Compound; Space group; Case; Functional; Average volume per atom [Å^3/atom]; measured
HfTa2O7; Cm, monoclinic; -; r2SCAN+rVV10; 14.0; -
FrRbAg2TeSe; C2/m, monoclinic; -; PET-MAD-S 1.6+D3(BJ) (machine-learned potential); 33.4; -
Y3AuC; Pnma, orthorhombic; -; r2SCAN; 22.8; -
Co10CuPd; P-6m2, hexagonal; 2 + 2 superlattice; PBEsol; 10.8; -
Cu2SiSe3; Imm2, orthorhombic; -; optB88-vdW; 21.8; -
Cs3Bi2NpSe6; C2/m, monoclinic; -; r2SCAN+rVV10; 33.7; -
Pt4Pd3Si; I4/mmm; -; r2SCAN; 14.7; -
Sc4SbS4; I4/m, tetragonal; -; r2SCAN; 21.3; -
LaFe3O4; Pm-3n, cubic; -; SevenNet-0 (machine-learned potential); 13.2; -
Ag4SbTe; P4/mmm, tetragonal; -; r2SCAN; 23.8; -
AgC2N3; Pnma, orthorhombic; -1.2% biaxial strain in the (100) plane; r2SCAN; 14.3; unstrained AgC2N3 (Pnma): volume = 14.53 Å³/atom (diffraction)
AmMo(PO4)2; C2/m, monoclinic; -; r2SCAN+U; 12.9; -
C8H32N4O16P4; I-4, tetragonal; -; HSE06+D3(BJ); 8.7; -
C15 LuRh2; -; -; PBE0; 16.9; volume = 17.04 Å³/atom (diffraction)
CaF2; Pnma; -; MS-PBEl; 13.1; CaF2 (Fm-3m): volume = 13.59 Å³/atom (298 K, diffraction)
Ca3Ni6PtB2; R-3m, rhombohedral; -; r2SCAN; 13.6; -